Calculated properties

crystal	symmetry	case	theory	calculated E_gap [eV]	experiment
HfTiTa₂Si₈	P2	[001]–[010] shear strain: +2.25%	rev-vdW-DF2	0.00	-
Ba₂Cu₂S₃	C2/m	-	HSE	1.51	-
2H-TaS₂	P6₃/mmc	under uniaxial strain of +3% in the [112̄0] direction, other dimensions fixed	LDA (VWN)	0.00	-
V₂Pd₉Te	P4/mmm	-	r²SCAN	0.00	-
SrAuZn2Ga	Imm2	on the lattice of SrCuZn2Ga	HSE	0.00	-
KAg₂CuSe₂	C2/m	-	HSE	0.65	-
SrNi₄In₂	I4/mcm	(100) surface plane, 7.8-Å-thick slab	GGA-PBEsol	0.00	-
1T-SnSe2	P-3m1	start: r²SCAN	GW (G0W0 from r²SCAN)	1.47	band gap = 1.23 eV (piezoreflectance and absorption)
LaFe₂SiP	I4mm	-	HSE	0.00	-
C₁₀H₁₁ClO₂	P1̄	-	HSE	4.05	-
Zn₅S₄Te	R3m	at 4.5 gigapascals	GW (G0W0 from r²SCAN)	1.54	-
NiVO₄	Cm	-	HSE	1.60	-
NiW₀.₂₅Mo₀.₇₅O₄	P2/c	disordered solid solution	HSE	3.37	-
V₂AlC MAX phase	-	under biaxial strain of -1.5% in the (101̄0) plane	HSE	0.00	unstrained V2AlC (MAX phase, P63/mmc): band gap = 0 eV (a metal, no gap)
WSeS	P6̄m2	-	r²SCAN+rVV10	0.84	WSeS (P3m1): optical gap = 1.9 eV (film, 1 layer, 0 K, photoluminescence)
Tl₃PuBr₂Cl₆	C2/m	-	HSE	0.10	-
D022 MoNi₃	I4/mmm	-	r²SCAN	0.00	-
ZnInGaSe₃Te	P1	-	DFT-LDA	0.90	-
KPbTa₂O₆	Fm3̄m	under uniaxial strain of +2% in the [110] direction, other dimensions fixed	WC	0.00	-
Mn₃IrTe₈	R3̄m	-	HSE	0.00	-
Sc₄Ru₃Si	P4/mmm	-	r²SCAN	0.00	-
SrCaLa2Ir	P4/mmm	-	r²SCAN	0.00	-
La8PdAs3Te4	R-3m	-	r²SCAN+rVV10	0.00	-
C16H12Cl2HgN4O2	P-1	-	HSE	2.85	-
Mg2Sb	P4/nmm	-	HSE	0.00	-
SbSeO	I4/mmm	on the lattice of SbSO	DFT-LDA	0.00	-
PtSi	C2/m	-	HSE	0.00	PtSi (B31, Pnma): band gap = 0 eV (a metal, no gap)
LiNpF₄	C2/c	-	HSE	4.03	-
2H-ScCuO2	P63/mmc	-	HSE	3.69	ScCuO2 (phase not stated): band gap = 3.5 eV
Pd₃Pb₂Sb	P6₃/mmc	-	r²SCAN+rVV10	0.00	-
LaAu₂Bi	Fm3̄m	-	r²SCAN+rVV10	0.00	-
SrNb₂Se₄	Pbcm	-	HSE	1.08	-